Formula; Symmetry; experimental value; Functional; Remark; Formation energy [eV per atom]
ordered GaP0.8Sb0.2; R3m, rhombohedral; -; rMS-RPBEl; doubtful: it includes the strain energy of another functional's geometry; -0.29
Mg3SSe2; Immm, orthorhombic; -; PBEsol; -; -1.33
KTlZrS3; P21/m, monoclinic; -; r²SCAN+rVV10; -; -1.46
BaSrAlGe; Amm2; -; MS-B86bl; -; -0.43
BaIr2Cd; R-3m, rhombohedral; -; HSE06; -; -0.09
SrCuHg2F8; P-1, triclinic; -; r2SCAN; -; -2.29
LaF3; P63/mmc; LaF3 (P-3c1): formation enthalpy = -1700 kJ/mol (298.15 K, fluorine bomb calorimetry); r2SCAN; -; -4.53
Co2(CO3)Cl2; P21/m, monoclinic; -; r²SCAN+U+rVV10; -; -1.18